Simulation summary

When Ta4VC4 (space group I4/m) is calculated with PBEsol+DMFT, the electronic heat capacity coefficient is 10.953 mJ/(mol K²). When MnGaSi (space group I4/mmm, tetragonal) is calculated with PBEsol+DMFT, the electronic heat capacity coefficient is 6.087 mJ/(mol K²). We ran PBEsol+DMFT on CoBiS (space group Pmn21, orthorhombic) (biaxially strained by +2.25% in the (010) plane) and found that its electronic heat capacity coefficient is 2.706 mJ/(mol K²). We ran PBEsol+DMFT on Pt4CoAl5 (space group P4/mmm, tetragonal) and found that its electronic heat capacity coefficient is 16.13 mJ/(mol K²). We ran PBEsol+DMFT on NbV2S6 (space group R-3) and found that its electronic heat capacity coefficient is 31.941 mJ/(mol K²). We ran PBEsol+DMFT on RhIr4Al5 (space group P4/mmm, tetragonal) and found that its electronic heat capacity coefficient is 4.06 mJ/(mol K²). We ran PBEsol+DMFT on CrP4 (chromium tetraphosphide) (space group C2/c, monoclinic) and found that its electronic heat capacity coefficient is 2.765 mJ/(mol K²). When HfTi2Se6 (space group C2/m) is calculated with PBEsol+DMFT, the electronic heat capacity coefficient is 0.576 mJ/(mol K²). We ran PBEsol+DMFT on Sc4Co2Cu (space group R-3m, rhombohedral) and found that its electronic heat capacity coefficient is 12.019 mJ/(mol K²). When CaNb2In4 (space group I4/mmm) is calculated with PBEsol+DMFT, the electronic heat capacity coefficient is 14.357 mJ/(mol K²). When HfTiAs (space group P-62m, hexagonal) is calculated with PBEsol+DMFT, the electronic heat capacity coefficient is 7.017 mJ/(mol K²). When SrNi2Si2 (space group I4/mmm, tetragonal) (biaxially strained by -3.6% in the (001) plane) is calculated with PBEsol+DMFT, the electronic heat capacity coefficient is 7.490 mJ/(mol K²). When Na2PdO2 (space group R-3m, rhombohedral) is calculated with PBEsol+DMFT, the electronic heat capacity coefficient is 11.685 mJ/(mol K²). When HfCr2N (space group Cmmm) is calculated with PBEsol+DMFT, the electronic heat capacity coefficient is 15.576 mJ/(mol K²). When MgCdRh2Ge (space group Cm, monoclinic) is calculated with PBEsol+DMFT, the electronic heat capacity coefficient is 5.495 mJ/(mol K²). We ran PBEsol+DMFT on HfNi4S4 (space group I-42m, tetragonal) and found that its electronic heat capacity coefficient is 59.409 mJ/(mol K²). When WPd2Ag (space group P4/mmm, tetragonal) is calculated with PBEsol+DMFT, the electronic heat capacity coefficient is 5.156 mJ/(mol K²). We ran PBEsol+DMFT on the (1 0 0) surface of LaCo2P2 (space group P4/nmm, tetragonal) (4.0 Å thin film) and found that its electronic heat capacity coefficient is 19.170 mJ/(mol K²). We ran PBEsol+DMFT on VZnCd2Pb3 (space group C2/m) (on the lattice of VZnCd2Ga3) and found that its electronic heat capacity coefficient is 27.923 mJ/(mol K²). When AgAuNiSn (space group P3m1, trigonal) (at 10 GPa) is calculated with PBEsol+DMFT, the electronic heat capacity coefficient is 3.928 mJ/(mol K²). We ran PBEsol+DMFT on Ti5Pb (space group Cmmm, orthorhombic) (biaxially strained by +1% in the (001) plane) and found that its electronic heat capacity coefficient is 20.142 mJ/(mol K²). We ran PBEsol+DMFT on Ca2CrP3 (space group P-1, triclinic) and found that its electronic heat capacity coefficient is 9.876 mJ/(mol K²). We ran PBEsol+DMFT on rutile VO2 (space group P42/mnm) (+1.2% shear strain between [110] and [001]) and found that its electronic heat capacity coefficient is 21.237 mJ/(mol K²). We ran PBEsol+DMFT on MnAl2Ga (space group P63/mmc) and found that its electronic heat capacity coefficient is 21.532 mJ/(mol K²). When CrRu3 (space group Pmmn, orthorhombic) is calculated with PBEsol+DMFT, the electronic heat capacity coefficient is 13.068 mJ/(mol K²). We ran PBEsol+DMFT on Ni5LiP (space group P4/mmm) (+1.5% uniaxial strain along [110]) and found that its electronic heat capacity coefficient is 31.157 mJ/(mol K²). When BaNiSe3 (space group P63/mmc, hexagonal) is calculated with PBEsol+DMFT, the electronic heat capacity coefficient is 10.115 mJ/(mol K²). When Ti2InAl (space group P4/mmm) is calculated with PBEsol+DMFT, the electronic heat capacity coefficient is 11.820 mJ/(mol K²). As measured, Ti2Co (Fd-3m) has a Sommerfeld coefficient of 5.85 mJ/(mol K²) (by heat capacity, on a single crystal). We ran PBEsol+DMFT on Ti2Co (space group I4/mmm, tetragonal) (at 2 GPa) and found that its electronic heat capacity coefficient is 9.699 mJ/(mol K²). We ran PBEsol+DMFT on TiSn3SSe7 (space group Pm, monoclinic) and found that its electronic heat capacity coefficient is 6.19 mJ/(mol K²). When GdCo2Ge2 (space group I4/mmm, tetragonal) is calculated with PBEsol+DMFT, the electronic heat capacity coefficient is 9.120 mJ/(mol K²). We ran PBEsol+DMFT on the (10-11) surface of FeCu2Al4 (space group R-3m, rhombohedral) (10.5 Å thin film) and found that its electronic heat capacity coefficient is 8.981 mJ/(mol K²).